orthorhombic PdIn (Cmcm, no. 63); r²SCAN; formation enthalpy -0.52 eV atom⁻¹ [measured: PdIn (Pm-3m): formation enthalpy -122.8 kJ/mol (powder, 320 K, liquid-tin solution calorimetry)]
monoclinic AgCuAl (Cc, no. 9); PBEsol; formation enthalpy -0.12 eV atom⁻¹
LaPd2In2 (I4/mmm); r²SCAN; formation enthalpy -0.72 eV atom⁻¹
monoclinic TlLaP2S6 (P2_1/c, no. 14); HSEsol; formation enthalpy -0.97 eV atom⁻¹
tetragonal La2Zn7Ga (P-4m2, no. 115); r²SCAN; formation enthalpy -0.42 eV atom⁻¹
Sr3AsN (P21/m); r2SCAN+rVV10; formation enthalpy -1.01 eV atom⁻¹
Pb3CdSn2S6 (Amm2); MACE-MPA-0 (machine-learned potential); formation enthalpy -0.48 eV atom⁻¹
IrRhAl2 (Cmme); HSE06 (remark: doubtful: it includes the strain energy of another functional's geometry); formation enthalpy -0.89 eV atom⁻¹
Ga5AlP2Sb4 (C2); PBEsol; formation enthalpy -0.19 eV atom⁻¹
monoclinic Ca4PtAu (C2/c, no. 15); r²SCAN; formation enthalpy -0.71 eV atom⁻¹
TeSnO4 (P213); r²SCAN; formation enthalpy -0.97 eV atom⁻¹
hexagonal TcOF4 (P6_3/m, no. 176); r2SCAN+rVV10; formation enthalpy -2.15 eV atom⁻¹